Simulation summary

crystal, symmetry, system, theory, remark, result, experiment
HfZr2Ag, "P4/mmm, #123", "(110) slab, 8.9 Å slab", HSE12s, -, calculated E_g 0.0 eV, -
Ti2Au2AlGa3, "Fmmm, #69", -, MS0, -, density of states N(E) averaged over approximately E_F ± 0.4 eV 0.458 states/eV per atom, -
magnesium boron nitride (Mg3BN3), "P4/mmm, #123", "(100) biaxial strain, ε = +1.5%", HSE06, -, cell volume per atom 11 A^3/atom, unstrained Mg3BN3 (P63/mmc): volume 12.46 Å³/atom (diffraction)
Ta6CrRu, "I4/mmm, #139", "(100) slab, 4.5 Å slab", vdW-DF-cx, -, work function φ 4.2 eV, -
La2SiO4Se, "Pbcm, #57", "N-for-O substitution, 8e site (0.45, 0.23, 0.62)", r²SCAN with HSE06 band edges, -, emission linewidth at 300 K for electron capture by the 0 charge state 0.55 eV, -
α-Rh2As, -, -, r2SCAN, -, PDOS(E_F) of rhodium 4d orbitals per eV per atom of Rh 0.39; PDOS(E_F) of arsenic 4s orbitals per eV per atom of As 0.033; PDOS(E_F) of arsenic 4p orbitals per eV per atom of As 0.13, -
Ba3FeBi2O9, "P-3m1, #164", "neutral missing O atom (next to 2 Bi), 30-atom supercell, referenced to the pure elements", HSE06, doubtful: it includes the strain energy of another functional's geometry, defect formation enthalpy ΔH_f 1.9 eV, -
bismuth niobate (BiNbO4), "P-1, #2", "F-for-O substitution, atomic position 2i: 0.46, 0.17, 0.86", r²SCAN with HSE06 band edges, further charges may be stable, ε(+/0) − E_v 3.31 eV, -
BaGaAsO, "P63mc, #186", -, r²SCAN with spin–orbit coupling, -, Seebeck coefficient S_a of the undoped material at 600 K -757 μV/K; Seebeck coefficient S_a of the undoped material at 900 K -540 μV/K; Seebeck tensor component S_cc at 600 K without doping 557 μV/K; Seebeck tensor component S_cc at 900 K without doping 478 μV/K, -
NiMnIn2O6, "P21/c, #14", -, r²SCAN+U, -, saturation magnetic polarisation J_s 0.56 T, -
C10H14N8O4S2, "P21/c, #14", -, r²SCAN+rVV10, -, electron density-of-states effective mass 3.7 m0; conduction band effective density of states N_c at 300 K 1.8e+20 cm^-3; energy separation between the two lowest conduction bands 0.00 eV; m_h 6.1 m0; valence band DOS mass 11 m0; hole effective density of states (Nv) at 300 K 9e+20 cm^-3, -
CdSnSe2, "C2/m, #12", -, PBEsol, -, density of states N(E) averaged over approximately E_F ± 0.4 eV 0.186 states/eV per atom, -
Rh2IrInB, "P4/mmm, #123", -, r2SCAN, -, η_Q(B) 0.00; modulus of the boron nuclear quadrupole coupling e²Qq/h 0.379 MHz; highest pure quadrupole resonance frequency of boron 0.189 MHz, -
Mn3FeV2F12, "Cmm2, #35", -, r²SCAN+U, -, maximum on-site magnetic moment 4.26 μB; saturation magnetic polarisation J_s 0.05 T; magnetic energy difference ΔE = E_other − E_FM (lowest-energy other order) -14 meV per magnetic atom, -
α-tin monoxide, "P4/nmm, #129", complex formed by an In-for-Sn substitution and a Na-for-Sn substitution, HSE06, shallow levels aren't counted, highest thermodynamically stable charge state 0 e; lowest stable charge state q_min -2 e, -
B2 zirconium cobalt, -, -, r2SCAN, -, shear modulus 67 GPa; modulus of elasticity 173 GPa, "shear modulus 49.2 GPa (polycrystal, 296 K, ultrasonic), Young's modulus 132 GPa (polycrystal, 296 K, ultrasonic)"
YTiF6, "Fm-3m, #225", "(110) biaxial strain, ε = -0.5%", HSE06, -, magnetization M 0.1 Bohr magnetons per atom, -
Ga3Al3TeSe2S3, "P31m, #157", -, r²SCAN+rVV10, -, cell volume per atom 24 A^3/atom, -
Au2Al3Pb, P-3m1, -, PBEsol, -, B_0 74 GPa, -
Zr2TlN, "P63/mmc, #194", -, Boltzmann equation in the hybrid HSE06, -, off-diagonal share of the lattice thermal conductivity at 300 K in an HSE06 BTE calculation 0.39 %; average fractional linewidth Γ/ω at T = 300 K from the HSE06 phonon BTE 0.58 %, -
"amorphous Ge–Te–Se (6 at.% Ge, 20 at.% Te and 74 at.% Se)", -, -, r²SCAN+rVV10, a learned potential made the glass; its conductivities tend to be high, Cahill–Pohl κ_min at 300 K 0.24 W/m·K; glass-limit thermal conductivity from Cahill's formula for T ≫ Θ_D 0.24 W/m·K; v_L 2.09 km/s; transverse elastic wave velocity 1.10 km/s, -
"amorphous Fe–W–B (55 at.% Fe, 13 at.% W and 32 at.% B)", -, -, r2SCAN, a learned potential made the glass; this method failed its lab check, lattice component of the thermal conductivity at 300 K 0.63 W/m·K, -
SrTaSbO6, "P-31c, #163", -, r2SCAN, -, shortest Sb–O bond length 1.99 Å; shortest Ta–O bond length 2.00 Å; shortest Sr–O bond length 2.56 Å, -
NbGaSi, Cmcm, -, r2SCAN, -, average Bader charge of Nb 0.85 e; average Bader charge of Ga -0.21 e; average Bader charge of Si -0.64 e, -
ScHfNi2Sb2, "I-42d, #122", -, r2SCAN, -, Drude plasma frequency 3.61 eV; Fermi-surface rms average of v_F 5.01 ×10⁵ m/s; ρ_0λ product 19.1 ×10⁻¹⁶ Ω m²; lowest free-carrier plasma energy 3.47 eV; maximum plasma frequency 3.69 eV; ρ × λ (best axis) 18.7 ×10⁻¹⁶ Ω m², -
La3Pd13B2, "P6/mmm, #191", -, r2SCAN, -, PDOS(E_F) of lanthanum 5d orbitals per eV per atom of La 0.30; PDOS(E_F) of lanthanum 4f orbitals per eV per atom of La 0.036; PDOS(E_F) of palladium 4d orbitals per eV per atom of Pd 0.19; PDOS(E_F) of boron 2p orbitals per eV per atom of B 0.31, -
Ca6Au5As, Immm, -, r2SCAN, -, shortest Ca–Au bond length 3.03 Å; shortest Ca–As bond length 3.08 Å, -
germanium diphosphide (GeP2), "Pa-3, #205", -, vdW-DF3-opt2, without LO-TO splitting, highest optical phonon frequency at Γ 458 cm^-1, -
BeSiB2As4, "I-4, #82", -, a fit to the RPA's screening (on r²SCAN's bands), -, screening wavenumber 1.30 Å⁻¹, -
cubic lithium antimonide, -, -, r²SCAN+rVV10, -, E_b (hydrogenic donor) 12.9 meV; a_B* of a hydrogen-like donor 25.9 Å; static dielectric constant for point-charge screening 21.2, -
amorphous InMgOx (In:Mg = 81:19), -, -, r²SCAN with HSE06's shift, a learned potential made the glass, n at 633 nm 2.088, -
manganese sulfate (MnSO4), "P-1, #2", -, r²SCAN+U, -, manganese 3d occupation number per atom 5.1; centroid of the occupied Mn 3d PDOS (E_VBM = 0) -2.78 eV; sulfur 3p occupation number per atom 1.2; centroid of the occupied S 3p PDOS (E_VBM = 0) -7.42 eV; oxygen 2p occupation number per atom 4.9; centroid of the occupied O 2p PDOS (E_VBM = 0) -4.18 eV, -